{"formula": "pyrite-type SiAs2", "sg": "Pa-3", "xc": "HSE06+D3", "energy of formation [eV per atom]": -0.06, "lab value": "SiAs2 (Pbam): formation enthalpy -11.1 kJ/mol, or -0.03835 eV/atom (298 K, direct synthesis drop calorimetry)"}
{"formula": "orthorhombic LiBaSbS3", "sg": "Pbam, no. 55", "xc": "r²SCAN+rVV10", "band centre from the valence band top (filled shells, S 3p) [eV]": -1.74}